First-principles data

formula  case  theory  calculated minimum direct band gap [eV]  expt.
β-indium(II) selenide  uniaxial ε_[0001] = +2%, ε⊥ = 0  DD-r2SCANH  1.700  unstrained InSe (P63/mmc): band gap = 1.28 eV